BaSmMn2O6 in Imm2 by r2SCAN meta-GGA → mass per unit volume 7.00 g/cc, D(E_F) 0.13 per eV per atom
LiBeSb in F-43m by r2SCAN meta-GGA → average energy of the polar LO modes 41 meV
RbCuZnF6 in Imma by r2SCAN meta-GGA → formation energy per atom -2.35 eV atom⁻¹
Li4Ag2PbSi in R-3m by r2SCAN+rVV10 → formation energy per atom -0.24 eV atom⁻¹
Gd₂LuRhS₆ in P2₁/c by r2SCAN meta-GGA → mass per unit volume 6.26 g/cc, E_compound − E_competing phases 67 meV atom⁻¹, cohesive energy 5.40 eV atom⁻¹
Au₅Cd in R32 by r2SCAN meta-GGA → magnetization M 0.00 Bohr magnetons per atom
w-boron nitride in P6₃mc by MS2 → volume 5.8 Å^3/atom; vs measured: BN (F-43m): volume 5.91 Å³/atom (diffraction)
3C-silicon carbide by AM05 (remark: without LO-TO splitting) → highest phonon wavenumber at q = 0 (without LO–TO splitting) 789 cm-1; vs measured: highest zone-centre phonon 797.5 cm⁻¹ (3C (zinc blende), 292 K, FTIR reflectance)
Ta in Im-3m, -0.5% biaxial strain in the (001) plane by DFT (PBEsol) → volume 17.6 Å^3/atom; vs measured: unstrained Ta (Im-3m): volume 18.06 Å³/atom (diffraction)
AcAlF₆ in R-3m by r2SCAN meta-GGA → r2SCAN electronic dielectric constant 2.40
IrCuBe₂ in P4/mmm by DFT (PBEsol) → electron-phonon resistivity at 300 K 6.9 uOhm cm
Si₂H(OH) in Cm by DFT (PBE) → formation energy per atom -0.56 eV atom⁻¹
LaNiO₃ in C2/m by r2SCAN+rVV10 → magnetization M 0.20 Bohr magnetons per atom
Na₂AgBi in Cmcm by PET-OMAD, quasi-harmonic to first order (on a structure that the potential relaxed and DFT didn't) → orientationally averaged coefficient of linear thermal expansion α at room temperature from a machine-learned interatomic potential 33.0 ppm/K, thermodynamic Grüneisen parameter at room temperature computed with a machine-learned interatomic potential 1.46, α_a(300 K) from a machine-learned interatomic potential 35.2 ppm/K, linear thermal expansivity parallel to b at room temperature (machine-learned force field) 17.8 ppm/K, MLIP-predicted c-axis CTE at room temperature 46.1 ppm/K
calcium titanium silicate (CaTiSiO₅) in C2/c by r2SCAN+rVV10 → formation energy per atom -3.38 eV atom⁻¹; vs measured: CaTiSiO5 (P21/c): formation enthalpy -613.6 kcal/mol (298 K)
thallium indium disulfide-II by PET-OMAD-S (machine-learned potential) (remark: without LO-TO splitting) → highest phonon wavenumber at q = 0 (without LO–TO splitting) 265 cm-1
SrIrAs in P213 by DFT (PBE) → formation energy per atom -0.76 eV atom⁻¹
WTiN in R3m by DFT (PBEsol) → mass per unit volume 11.43 g/cc, average nearest-neighbor distance 2.077 Å, cell length a 2.932 Å, c 14.39 Å, mean distance d_avg of the 3 nearest atoms from the Ti site 2.060 Å
VW₃N₄ in P-6m2 by WC → electronic DOS in a window of about ±0.2 eV centered on the Fermi energy 0.417 states/eV per atom
MgCoCl₄ in P2/m by r2SCAN+U → magnetization M 0.00 Bohr magnetons per atom
rock-salt LaP in Fm-3m by DFT (PBEsol) → isotropic shear modulus μ (Hill approximation) 46.55 GPa, E_Hill 116.5 GPa, second-order elastic constant C11 181.3 GPa, second-order elastic constant C12 26.37 GPa, second-order elastic constant C44 32.68 GPa, VRH Poisson's ratio 0.251
In₂BP₃ in I-4m2 by PET-OMat-S (machine-learned potential) → bulk modulus B 79 GPa
CsNi₂As₂ in I4/mmm by r2SCAN+rVV10 → volume 22.3 Å^3/atom
In4PAs2Sb in P3m1 by DFT-LDA → minimum optical phonon frequency ω_min at the Γ point (imaginary modes negative) 30.08 cm-1